First-principles data

When tetragonal NbMo intermetallic (P4/nmm) is calculated with DFT (r2SCAN), the E above hull is 43 meV/atom, the E_coh per atom is 6.12 eV/atom, the D(EF) is 0.57 per eV per atom, the bare Sommerfeld coefficient is 2.68 mJ/(mol K²) and the mass density is 9.41 g/cc. In experiments on Nb0.5Mo0.5 (alloy, bcc, Im-3m), the Sommerfeld coefficient is 2.01 mJ/(mol K²).

When orthorhombic nickel monosilicide (NiSi) (Pmmn) (sheared by +3.38% between the [001] and [010] axes) is calculated with PBEsol+DMFT, the electronic specific-heat coefficient γ is 1.368 mJ/(mol K²). As measured, unstrained NiSi (Pnma) has a Sommerfeld coefficient of 1.73 mJ/(mol K²).